DFT results

As measured, AlH3 (R-3c) at ambient pressure has an optical gap of 3.72 eV (powder, UV-vis diffuse reflectance absorption edge).
Task: estimate the GW (G0W0@PBE) result for AlH3 (R-3c, No. 167) (at 15 GPa).
Answer: theoretical direct gap Eg,dir 5.383 eV

In experiments on unstrained BaS (NaCl structure, Fm-3m), the smallest direct gap is 3.94 eV (2 K, at X).
Task: estimate the GW (G0W0@PBEsol) result for rock-salt BaS ((001) plane strained biaxially by +2.4%).
Answer: theoretical direct gap Eg,dir 3.572 eV

In experiments on SiO2 (P42/mnm), the optical gap is 8.75 eV (single crystal, 290 K, optical absorption threshold).
Q: What does GW (G0W0@PBE) give for fluorite-type SiO2 (Fm-3m, No. 225)?
A: The theoretical direct gap Eg,dir is 3.496 eV.

Task: estimate the DFT (LDA) result for a 2D slab of CdBr2 (two stacked monolayers, same orientation, bromine above deeper-lying bromine).
Answer: theoretical direct gap Eg,dir 2.972 eV

Task: estimate the GW (G0W0@PBE) result for HCdOCl (P6_3mc, No. 186).
Answer: theoretical direct gap Eg,dir 4.268 eV

When LiCl (Fm-3m) is measured, the band gap is 9.4 eV (rock salt, mostly low-temperature values).
Task: estimate the GW (G0W0@PBE) result for B1 LiCl.
Answer: theoretical direct gap Eg,dir 9.140 eV

Q: What does HSEsol give for ScYAlN3 (P3m1)?
A: The theoretical direct gap Eg,dir is 2.520 eV.

Experiment gives ZnIn2S4 (hexagonal, P63mc) a band gap of 2.4 eV (powder, UV-vis diffuse reflectance).
Task: estimate the DFT (LDA) result for cubic ZnIn2S4 (Fd-3m, No. 227).
Answer: theoretical direct gap Eg,dir 1.163 eV

Task: estimate the DFT-PBEsol result for K6CdCl8 (Fm-3m).
Answer: theoretical direct gap Eg,dir 4.041 eV

Task: estimate the hybrid DFT (HSE06) result for Ba2GaNbO6 (Pmm2, No. 25).
Answer: theoretical direct gap Eg,dir 2.832 eV

Q: What does PBEsol0 give for alpha-GeTe (R3m) (-1% uniaxial strain along [1-100])?
A: The theoretical direct gap Eg,dir is 1.635 eV.

Task: estimate the PBE+D3(BJ) result for ordered ZrS1.5Se0.5 (P3m1, No. 156).
Answer: theoretical direct gap Eg,dir 1.006 eV